Calculated properties

With r2SCAN meta-GGA, we obtain for monoclinic Rb2K2PdO4 (space group C2/m, no. 12) a spacing between the uppermost valence band and the next one of like spin of 0.25 eV.
Calculations on BaAg2TiSe3S (space group P1) with r2SCAN+rVV10 yield a bulk/shear modulus ratio of 2.74, a longitudinal wave velocity of 3.36 km/s, a sound velocity vT (shear mode) of 1.66 km/s, a mean sound velocity vm of 1.87 km/s, a Debye temperature of 187 K and a minimum lattice thermal conductivity of 0.42 W/mK.
With r2SCAN meta-GGA, we obtain for LaMnCuP2 (space group I-4m2) a C11 of 181 GPa, a C12 of 44.1 GPa, a C13 of 65.7 GPa, a C33 of 109 GPa, a C44 of 33.6 GPa and a C66 of 50.8 GPa.
With r2SCAN meta-GGA, we obtain for monoclinic Ca2MgIrO6 (space group C2/m, no. 12) an average Bader charge of Ca of 1.62 e, an average Bader charge of Mg of 1.76 e, an average Bader charge of Ir of 2.29 e and an average Bader charge of O of -1.21 e.
Calculations on rhombohedral LiAsF6 (space group R-3, no. 148) with HSE06 hybrid DFT yield a calculated electronic band gap of 8.4 eV.
With r2SCAN with HSE06 band edges, we obtain for a Si_Al center in tetragonal CuAl3P2Se2 (space group P-4m2, no. 115) (1d site at (0, 0, 0.5), at the chemical potential limit giving the lowest defect formation energy) (remark: further charges may be stable) a defect formation energy ΔHD,q (q = +1, EF = EV) of -0.20 eV and a defect formation energy ΔHD,q (q = -1, EF = EV) of 3.42 eV.
With r2SCAN with HSE06 band edges, we obtain for a V_Hg center in orthorhombic Mg3HgO4 (space group Cmmm, no. 65) (remark: further charges may be stable) a number of unpaired electrons per defect of charge -1 of 1 and a number of unpaired electrons per defect of charge -2 of 0.00.
With r2SCAN meta-GGA, we obtain for monoclinic Cu3Mn4S8 (space group Cm, no. 8) a C46 of 3.0 GPa.
Calculations on the diamond(001)/amorphous SiO2 interface with r2SCAN with HSE06 band edges (remark: a learned potential made the glass; this method missed its lab check) yield a ΔEv (barrier for holes) of 1.41 eV and a barrier from the valence band of the semiconductor to the conduction band of the insulator of 5.15 eV.
With PET-OMat-S (machine-learned potential), we obtain for CsCl-type CoSi (space group Pm-3m, no. 221) ((001) plane strained biaxially by -2.25%) (remark: without LO-TO splitting) a highest-frequency Γ mode without LO–TO splitting of 282 cm^-1. Measurements on unstrained CoSi (P213) find a highest zone-centre phonon of 420 cm⁻¹ (single crystal, infrared reflectivity).
With r2SCAN with HSE06 band edges, we obtain for a C_B center in orthorhombic HoMoB4 (space group Pbam, no. 55) (lattice site 4h, frac. coords 0.11 0.55 0.5, in the growth limit where the defect forms most readily) (remark: further charges may be stable) a defect formation energy ΔHD,q (q = +1, EF = EV) of 0.32 eV and a defect formation energy ΔHD,q (q = 0, EF = EV) of 0.82 eV.
Calculations on orthorhombic V3Cr2B6 (space group Cmmm, no. 65) with r2SCAN meta-GGA yield a bulk modulus of 303 GPa.
Calculations on monoclinic Mg4ZnCdO6 (space group C2/m, no. 12) with PBEsol+U yield an electron band mass of 0.28 mₑ.
With r2SCAN meta-GGA, we obtain for orthorhombic CaSc5Pd6 (space group Cmmm, no. 65) a shear modulus μ of 35.4 GPa, a Young's modulus of 95.4 GPa, a ν of 0.35, a density of 6.80 g cm⁻³, a B of 105 GPa and a universal elastic anisotropy (AU) of 0.06.
Calculations on VOF (space group P21/c) with r2SCAN+U yield a density of 4.31 g cm⁻³ and an energy relative to competing phases of 17 meV/atom. Experimentally, VOF (rutile, P42/mnm) has a density of 4.46 g/cm³ (directly observed density).
Calculations on orthorhombic TaAl (space group Cmcm, no. 63) with HSE06 hybrid DFT yield a lowest optical-branch frequency at the BZ center (negative for an imaginary mode) of 58.77 cm^-1.
With r2SCAN meta-GGA, we obtain for tetragonal TiIrPtAl (space group I-4m2, no. 119) a C_abs/V of a small sphere in water (400–700 nm) of 8.0 μm²/μm³ and a C_abs/V of a small sphere in water (700–1350 nm) of 3.7 μm²/μm³.
With PET-OMat-S (machine-learned potential), we obtain for hexagonal Re3N (space group P-6m2, no. 187) a V/N of 13 Å³/atom.
With r2SCAN meta-GGA, we obtain for orthorhombic SrPdIn (space group Pbcm, no. 57) a C_abs/V of a small sphere in water (400–700 nm) of 29 μm²/μm³ and a C_abs/V of a small sphere in water (700–1350 nm) of 4.8 μm²/μm³.
With r2SCAN+U+rVV10, we obtain for monoclinic NaTlFe2Cl8 (space group C2/m, no. 12) a Vzz at the Na nucleus of -0.31 ×10²¹ V/m², an EFG asymmetry (Na) of 0.13, a size of the Na NMR quadrupolar coupling CQ of 0.792 MHz, a highest nuclear quadrupole resonance frequency of sodium of 0.397 MHz, a Vzz at the Tl nucleus of -10.1 ×10²¹ V/m² and an EFG asymmetry (Tl) of 0.74.
Calculations on tetragonal Co2Ni4Ga2C (space group P4/mmm, no. 123) with r2SCAN meta-GGA yield an average Bader charge of Co of 0.25 e, an average Bader charge of Ni of -0.08 e, an average Bader charge of Ga of 0.44 e and an average Bader charge of C of -1.05 e.
With rVV10, we obtain for a 2D slab of monoclinic MnNi2S6 (space group C2/m, no. 12) (1L) an enthalpy of formation of -0.4 eV/atom.
Calculations on trigonal AgSnSb (space group P3m1, no. 156) with SCAN+rVV10 (remark: doubtful: it includes the strain energy of another functional's geometry) yield an enthalpy of formation of 0.1 eV/atom.
With r2SCAN meta-GGA, we obtain for orthorhombic V2O5 (space group Pnma, no. 62) a density of 3.35 g cm⁻³, an energy relative to competing phases of 24 meV/atom and a cohesion energy of 5.82 eV/atom. Measurements on V2O5 (Pmmn) find a cohesive energy of 5.6292 eV per atom (0 K). Measurements on V2O5 (orthorhombic, Pmmn) find a density of 3.35 g/cm³.
Calculations on TiNi (space group P31m) with r2SCAN meta-GGA yield a largest magnetic moment from the spin density integrated over an atomic sphere of 0.38 Bohr magnetons.
With HSE06 + spin-orbit coupling, we obtain for electrons in ZnIn2GeN4 (space group I-42m) a S (300 K, doping 1e+18 cm⁻³) of -242 μV/K, a S (300 K, doping 1e+19 cm⁻³) of -86 μV/K and a S (300 K, doping 1e+20 cm⁻³) of -24 μV/K.
With GGA-PBEsol, we obtain for La6MoSe12 (space group R-3) (remark: without LO-TO splitting) a highest-frequency Γ mode without LO–TO splitting of 218 cm^-1.
Calculations on Li2U2ZrS6 (space group C2/m) with r2SCAN meta-GGA yield a U spin moment magnitude (with SOC) of 2.24 Bohr magnetons, a Zr spin moment magnitude (with SOC) of 0.26 Bohr magnetons and a net spin moment with SOC of 5.77 μB per formula unit.
With r2SCAN+D3(BJ), we obtain for a 2D slab of NiTe (double layer, interlayer rotation 180°, Te over a subsurface Te site) a density of states N(E) averaged over approximately EF ± 0.2 eV of 0.749 states/eV per atom and an interlayer binding energy Eb of the two sheets of 0.702 J/m².
Calculations on rhombohedral La8SnBi4Te3 (space group R-3m, no. 166) with r2SCAN+rVV10 yield an average Bader charge of La of 1.54 e, an average Bader charge of Sn of -1.78 e, an average Bader charge of Bi of -1.59 e and an average Bader charge of Te of -1.39 e.
Calculations on conduction-band electrons in tetragonal Ga2Se5 (space group I4/m, no. 87) with r2SCAN + spin-orbit coupling yield a maximum power factor per unit relaxation time (PF/τ) at room temperature of 22 ×10¹⁰ W/(m K² s), a maximum power factor per unit relaxation time (PF/τ) at 600 K of 52 ×10¹⁰ W/(m K² s) and a maximum power factor per unit relaxation time (PF/τ) at 900 K of 75 ×10¹⁰ W/(m K² s).
With r2SCAN meta-GGA, we obtain for orthorhombic CuAu14In (space group Amm2, no. 38) a Fermi-level DOS projected onto Cu 3d orbitals (per eV per Cu atom) of 0.090, a Fermi-level DOS projected onto Au 5d orbitals (per eV per Au atom) of 0.096, a Fermi-level DOS projected onto In 5s orbitals (per eV per In atom) of 0.11 and a Fermi-level DOS projected onto In 5p orbitals (per eV per In atom) of 0.47.